rock-salt LaP (Fm-3m): calculated and measured properties

Formation energy. Calculations give -1.823 eV/atom with DFT (r2SCAN), -1.566 eV/atom with WC, -1.677 eV/atom with BLYP, -1.6 eV/atom with vdW-DF-cx, -1.833 eV/atom with PBE0, -1.594 eV/atom with PBE+D3, -1.974 eV/atom with r2SCAN0, -1.595 eV/atom with DFT (PBE), -1.795 eV/atom with hybrid DFT (HSE06), -1.561 eV/atom with DFT (PBEsol), -1.829 eV/atom with r2SCAN+D3, -1.568 eV/atom with DFT (LDA), -1.69 eV/atom with the RPA on formation and cohesion (on PBE's orbitals) and -1.702 eV/atom with vdW-DF2. In the lab it is -72.2 kcal/mol, or -1.57 eV/atom (formation enthalpy, NaCl type).

Heat capacity at 300 K. Calculations give 47.8 J/(K mol LaP) with PBEsol, quasi-harmonic to first order, at constant pressure, with the electrons' part, if any, 47.78 J/(K mol LaP) with DFT (PBEsol), 49.56 J/(K mol LaP) with PET-OMAD-S (machine-learned potential), 47.66 J/(K mol LaP) with DFT (r2SCAN), 47.66 J/(K mol LaP) with DFT (LDA) and 47.8 J/(K mol LaP) with r2SCAN, quasi-harmonic to first order, at constant pressure, with the electrons' part, if any. Experiment gives 44.36 J/(mol K) (heat capacity, single crystal, 300 K, relaxation calorimetry).

Volume. Calculations give 27.48 Å³/atom with revTPSS, 28.83 Å³/atom with B3LYP, 27.68 Å³/atom with optB88-vdW, 27.5 Å³/atom with r2SCAN+D3(BJ), 28.2 Å³/atom with revPBE, 27.75 Å³/atom with PBE0, 27.71 Å³/atom with DFT (PBE), 27.7 Å³/atom with TPSS, 27.98 Å³/atom with DFT (r2SCAN), 26.18 Å³/atom with DFT (LDA), 26.7 Å³/atom with DFT (PBEsol), 27.78 Å³/atom with MACE-MPA-0 (machine-learned potential), 27.9 Å³/atom with MS-B86bl and 27.08 Å³/atom with PBE+D3. Experiment gives 27.34 Å³/atom (diffraction).

Lattice constant a. Calculations give 6.055 Å with PBE0, 6.101 Å with RPBE, 6.035 Å with revTPSS, 6.042 Å with r2SCAN+D3, 5.963 Å with revPBE+D3, 5.978 Å with DFT (PBEsol), 6.071 Å with DFT (r2SCAN), 6.133 Å with B3LYP, 5.987 Å with PBE+D3, 5.957 Å with HSE06+D3, 6.049 Å with DFT (PBE), 6.05 Å with optB88-vdW, 6.054 Å with hybrid DFT (HSE06) and 5.939 Å with DFT (LDA). Experiment gives 6.013 Å (NaCl type) and 6.01 Å (rock-salt).

Bulk modulus. Calculations give 72.64 GPa with DFT (PBE), 76 GPa with DFT (r2SCAN), 83.15 GPa with DFT (LDA), 69.18 GPa with PET-OMat-S (machine-learned potential), 76.04 GPa with AM05, 68.56 GPa with MACE-MPA-0 (machine-learned potential), 78 GPa with r2SCAN+rVV10, 71.85 GPa with PW91, 81 GPa with the RPA on the bulk modulus (on r2SCAN's orbitals), 78.06 GPa with PET-MAD-S 1.6 (machine-learned potential), 67.61 GPa with PET-OMAD-S (machine-learned potential), 77.99 GPa with DFT (PBEsol) and 77.67 GPa with PBE+D4. Measurements give 67 GPa.

Cohesive energy. Calculations give 5.48 eV/atom with DFT (r2SCAN), 5.71 eV/atom with r2SCAN+rVV10 and 5.45 eV/atom with DFT (PBE). In the lab it is 1050 kJ/mol, or 5.441 eV per atom (heats of formation).